Formula	Symmetry	Functional	Remark	Result	observed
V$_{25}$O$_{32}$	P1, No. 1	r²SCAN+U	-	theoretical smallest direct gap 0.25 eV	-
SrNdH$_5$	I4$_1$md, No. 109	HSE06 hybrid DFT	4f levels left out	theoretical smallest direct gap 1.54 eV	-
Ag$_2$TiF$_6$ (silver hexafluorotitanate)	P4$_2$/mnm, No. 136	HSE06 hybrid DFT	-	theoretical smallest direct gap 4.22 eV; theoretical fundamental gap including spin–orbit effects 4.15 eV	-
CaBi$_2$SiO$_6$	P2$_1$2$_1$2$_1$, No. 19	r2SCAN meta-GGA	-	theoretical smallest direct gap 3.45 eV	-
Cs2FeVS4	F222	HSE06 hybrid DFT	-	theoretical smallest direct gap 1.42 eV	-
Ra$_2$CaSeO$_6$	Fm-3m, No. 225	r2SCAN meta-GGA	-	theoretical smallest direct gap 2.73 eV; theoretical fundamental gap including spin–orbit effects 2.73 eV	-
delafossite silver ferrite	R-3m, No. 166	GW (G0W0@r²SCAN)	-	theoretical smallest direct gap 2.10 eV; theoretical fundamental gap including spin–orbit effects 2.04 eV; renormalisation factor Z at the valence-band maximum 0.67; QP renormalization factor Z$_{CBM}$ 0.65	optical gap = 1.82 eV (3-layer polytype, powder, diffuse reflectance)
Sr2AlSbSe5	Cmc21	r²SCAN+rVV10	-	theoretical smallest direct gap 1.85 eV; theoretical fundamental gap including spin–orbit effects 1.54 eV	-